r2SCAN predicts that MoIr (P4/mmm, #123) has a ρλ figure of merit along the worst transport axis of 8.94 ×10⁻¹⁶ Ω m². r2SCAN predicts that Cs3Pb2F7 (I4/mmm) has a ⟨q_Bader⟩(Cs) of 0.91 e, a ⟨q_Bader⟩(Pb) of 1.57 e and a ⟨q_Bader⟩(F) of -0.84 e. HSE06 predicts that ordered W0.5Mo0.5Se2 (P-3m1, #164) has a computed E_gap of 1.38 eV. Measurements on W0.5Mo0.5Se2 (monolayer, P63/mmc) find an optical gap of 1.65 eV (monolayer, 12 K, photoluminescence). HSE06 predicts that delafossite AgInO2 (R-3m) (-1.2% uniaxial strain along [1-100]) has a computed E_gap of 1.61 eV. In experiments on unstrained AgInO2 (α, delafossite, R-3m), the band gap is 1.9 eV. r2SCAN gives Cd4Se3S (Pmn21) a bulk modulus B0 of 53 GPa. r2SCAN predicts that Mg2Rh3Sb (Cmmm) has a main component Vzz of the EFG tensor at Sb of 1.82 ×10²¹ V/m², an electric field gradient asymmetry η at the antimony nucleus of 0.79, a Sb quadrupolar coupling magnitude of 23.9 MHz and a highest pure quadrupole resonance frequency of antimony of 6.54 MHz. r²SCAN+rVV10 predicts that a LiPd (0001)/La2GeI2 (0001) stack has a minimum atom–atom distance between film and substrate of 2.95 Å and a dipole-induced potential shift at the interface of 0.601 eV. HSE06 predicts that Sr2InO3Br (P4/nmm, #129) has a computed Eg^dir of 4.39 eV and a bandgap calculated with spin–orbit coupling (SOC) of 3.63 eV. r2SCAN gives Ra2Cu2NpS5 (C2/m, #12) a separation of the two highest valence bands in the VBM spin channel of 0.02 eV. r²SCAN+rVV10 predicts that RbNiP (P4/nmm, #129) has a shortest Ni–P distance of 2.22 Å and a shortest Rb–P distance of 3.39 Å. r2SCAN gives NbRe (Pm-3m, #221) a reflectance at 450 nm of 53 %, a reflectance at 550 nm of 57 %, a reflectance at 633 nm of 61 % and a reflectance at 650 nm of 63 %. r2SCAN predicts that Sr4Pt3Au (Pmm2, #25) has an electronic density of states N(EF) with SO coupling of 0.29 per eV per atom.